compound; space group; measured; functional; remark; V/N [Å^3/atom]
orthorhombic Fe₅Sn₂Si; Cmmm; -; PET-OMat-S (machine-learned potential); not the ground state; 13.4
cubic ordered CsSr₀.₅Ca₀.₅Br₃; Fm3̄m; -; r²SCAN+rVV10; -; 38.6
hexagonal BaAu₂Zn₃; P6/mmm; -; r²SCAN; -; 20.9
monoclinic Na₂MgO₂; P2₁/c; -; r²SCAN; -; 13.1
monoclinic CuAl₂(P₂O₇)₂; P2₁/c; -; r²SCAN+U; -; 11.9
rhombohedral CrZrCN; R3m; -; GGA-PBEsol; not the ground state; 10.4
AlAsS4; I222; -; r²SCAN+rVV10; -; 25.6
ScPtGa2; Cmcm; -; r²SCAN; -; 16.9
Pt2Ge; I4/mmm; -; SevenNet-l3i5 (machine-learned potential); -; 17.4
KGa(CO3)2; R-3; -; r²SCAN; -; 11.9
orthorhombic Ti₅MoMn₆; Immm; -; PET-OMat-S (machine-learned potential); -; 13.2
triclinic CrB₆H₁₆; P1̄; volume 8.69 Å³/atom (193 K, diffraction); r²SCAN+rVV10; -; 8.1